DFT results

Crystal; Symmetry; System; Functional; Cell volume per atom [Å³/atom]; observed
tetragonal LaAgZnGa2; I-4m2; -; r²SCAN; 20; -
monoclinic Pt4CuGa; C2/m; -; PBEsol; 14; -
Cd2InSbO6; R3; +2.25% uniaxial strain along [0001]; r²SCAN; 13; -
rhombohedral Ca3Ta4O12F2; R-3m; -; r²SCAN; 13; -
trigonal InSiTe3; P-31m; +1.6% biaxial strain in the (0001) plane; r²SCAN+D3(BJ); 32; -
zinc-blende cadmium selenide; -; -3% uniaxial strain along [111]; SevenNet-0 (machine-learned potential); 30; unstrained CdSe (P63mc): volume 28.05 Å³/atom (diffraction)
rhombohedral La8GeTe4S3; R-3m; -; r²SCAN+rVV10; 30; -
Al2AsSb; P3m1; -; MACE-MPA-0 (machine-learned potential); 26; -
tetragonal Ag2Cu2TiTe4; I-42m; +1.5% biaxial strain in the (001) plane; HSE06; 28; -
trigonal Sr3NbFe2S9; P-3m1; -; r²SCAN; 21; -
La2PO2; I4/mmm; -; PET-OMat-S (machine-learned potential); 21; -
Ag2GaCl6; C2/c; -; r²SCAN+rVV10; 24; -